First-principles data

## rutile tungsten dioxide, biaxially strained by -1% in the (100) plane
TM results
volume per atom: 11.1 Å^3/atom
experiment: unstrained WO2 (P21/c): volume 11.09 Å³/atom (diffraction)